Reported measurements

formula, source, cell volume V
"C4H13GaN2 (P-1, 40 atoms per cell, 213 K, diffraction)", experimental, "386 Å³, or 9.65 Å³ per atom"
"C10H8CoN2S2 (C2/c, Z = 4, 298 K, diffraction)", experimental, "1210 Å³, or 13.15 Å³ per atom"
"YbPS4 (I41/acd, Z = 16, single crystal, 298 K, single-crystal X-ray diffraction)", experimental, "2106 Å³, or 21.94 Å³ per atom"
"Np (β, P4/nmm, 4 atoms per cell, 586 K)", experimental, "81.25 Å³, or 20.31 Å³ per atom"
"Mo3Si (Cr3Si type, Pm-3n, 8 atoms per cell)", experimental, "117.1 Å³, or 14.64 Å³ per atom"
"Ba3SrTa2O9 (P63/m, Z = 2, diffraction)", experimental, "490.6 Å³, or 16.35 Å³ per atom"
"Sr2In2O5 (Ima2, Z = 4, diffraction)", experimental, "556.7 Å³, or 15.46 Å³ per atom"
"Ge (γ-Ge, tetragonal, P43212, 12 atoms per cell, decompressed from β-Ge)", experimental, "245.5 Å³, or 20.45 Å³ per atom"
"V3Au (A15, Pm-3n, 8 atoms per cell)", experimental, "115.9 Å³, or 14.49 Å³ per atom"
"Ca2H2S2O9 (C2, 90 atoms per cell, diffraction)", experimental, "1056 Å³, or 11.73 Å³ per atom"
"Zr(Al0.75Fe0.25)2 (alloy, C14, P63/mmc, 12 atoms per cell)", experimental, "201.9 Å³, or 16.82 Å³ per atom"
"V2P2O9 (Pca21, 104 atoms per cell, 120 K, diffraction)", experimental, "1223 Å³, or 11.76 Å³ per atom"
"MnSnRu2 (Fm-3m, 16 atoms per cell, powder)", experimental, "240.3 Å³, or 15.02 Å³ per atom"
"SiO2 (P41212, Z = 4, 296 K, diffraction)", experimental, "171.2 Å³, or 14.27 Å³ per atom"
"In6WO12 (R-3, hexagonal axes, Z = 3, diffraction)", experimental, "694.5 Å³, or 12.19 Å³ per atom"
"ThSb (rock-salt, Fm-3m, 8 atoms per cell)", experimental, "252.4 Å³, or 31.55 Å³ per atom"
"Dy (P63/mmc, 2 atoms per cell)", experimental, "63.19 Å³, or 31.59 Å³ per atom"
"Fe7Sb10Cl8O18 (P-1, Z = 1, 293 K, diffraction)", experimental, "766.2 Å³, or 17.82 Å³ per atom"
"Te2MoO7 (P21/c, 40 atoms per cell, diffraction)", experimental, "586.1 Å³, or 14.65 Å³ per atom"
"PuS (NaCl type, Fm-3m, 8 atoms per cell)", experimental, "168.2 Å³, or 21.02 Å³ per atom"
"C9H7NO4Zn (C2/c, 88 atoms per cell, 293 K, diffraction)", experimental, "821.9 Å³, or 9.34 Å³ per atom"
"NiSb (NiAs type, P63/mmc, 4 atoms per cell)", experimental, "67.92 Å³, or 16.98 Å³ per atom"
"CaCoH12C6O12 (C2/c, Z = 4, 298 K, diffraction)", experimental, "1194 Å³, or 9.33 Å³ per atom"
"NaI (Fm-3m, Z = 4)", experimental, "271.2 Å³, or 33.90 Å³ per atom"